compound & space group & case & method & remark & result & experiment \\
\hline
C4H12P10S8 & P-1 & at 2 GPa & N12 & - & harmonic average of the effective mass of holes over crystal directions 0.748 m0 & - \\
a-Al$_2$O$_3$ covered by Cu$_3$La & - & - & r2SCAN & a learned potential made the glass & work function Φ of the detached electrode 2.418 eV; unrelaxed work of separation 2.497 J/m² & - \\
double perovskite Ba2ZnUO6 & - & p-type carriers & r²SCAN + spin-orbit coupling & - & 900 K Seebeck coefficient when doped to 1e+18 carriers per cubic centimeter 796 uV/K; 900 K Seebeck coefficient when doped to 1e+19 carriers per cubic centimeter 598 uV/K; 900 K Seebeck coefficient when doped to 1e+20 carriers per cubic centimeter 400 uV/K; 900 K Seebeck coefficient when doped to 1e+21 carriers per cubic centimeter 204 uV/K & - \\
FePt2 & P-62m & (10-10) surface, 12.7 Å film & r²SCAN+rVV10 & doubtful: it includes the strain energy of another functional's geometry & γ$_{surf}$ 2.3 J/m² & - \\
Hg2Mg4SeTe5 & P3m1 & +1.6% uniaxial strain along [11-20] & r2SCAN & without LO-TO splitting & ω$_{max}$(Γ) 298 1/cm & - \\
Cu$_2$FeGeS$_4$ & I$\bar{4}$2m & neutral sulfur vacancy (V$_{S}$), S-rich conditions & r2SCAN & - & formation energy of the unrelaxed defect 3.42 eV; change in total magnetic moment 0.0 μB & - \\
CoF$_6$Ti & R$\bar{3}$ & temperature: 300 K & r²SCAN+U & - & median mean free path of heat carriers 11 nm; median speed of heat-carrying phonons 2.7 km s⁻¹; median phonon lifetime (heat-carrying modes) 3.8 ps & - \\
Ca$_2$CrO$_6$Ta & P2$_1$/c & - & r²SCAN+U shifted to the HSE06 gap & - & direct absorption onset at α = 1 μm⁻¹ 4.67 eV; calculated onset energy in excess of the band gap E$_g$ 0.50 eV; direct absorption onset at α = 10 μm⁻¹ 5.29 eV; direct contribution to the absorption coefficient at 589 nm 0.00 per μm; ideal solar cell efficiency η (thickness L = 0.5 μm, direct absorption) 0.0 % & - \\
bertrandite Be$_4$H$_2$O$_9$Si$_2$ & - & - & B3LYP & - & calculated bandgap energy 7.9 eV & - \\
Nb$_2$Ru & I4/mcm & - & MACE-MPA-0 (machine-learned potential) & - & formation energy per atom -0.1 eV atom⁻¹ & - \\
corderoite (Cl$_2$Hg$_3$S$_2$) & - & - & r²SCAN and r²SCAN+rVV10 & - & largest linear electro-optic coefficient 2.91 pm/V; maximum electro-optic figure of merit n³r 31.8 pm/V; largest n³r divided by the dielectric constant along the field 2.52 pm/V; refractive index n 2.221 & - \\
lithium barium phosphate & P6$_3$ & - & HSE06 & - & calculated E$_g$^dir 6.63 eV & - \\
rock-salt CaO & Fm-3m & - & HSE06 & - & atomic volume 14 Å^3/atom & volume 13.92 Å³/atom (298 K, diffraction) \\
O$_{12}$PtSr$_4$Zr$_3$ & P$\bar{1}$ & - & HSE06 & - & calculated E$_g$^dir 3.55 eV; calculated band gap including spin-orbit coupling 3.36 eV; calculated spin-orbit-corrected direct band-gap energy 3.55 eV & - \\
O$_6$S$_2$Zr & P$\bar{3}$m1 & - & HSE06+D3 & doubtful: it relaxed to a cell whose proportions differ from the given one's by over 8% & calculated minimum vertical band gap 5.246 eV & - \\
face-centered cubic Ag(111) on top of trigonal SnSe$_2$(0001) & - & - & r²SCAN+rVV10 & this method failed a lab check: work of separation & separation work 1.02 J/m² & - \\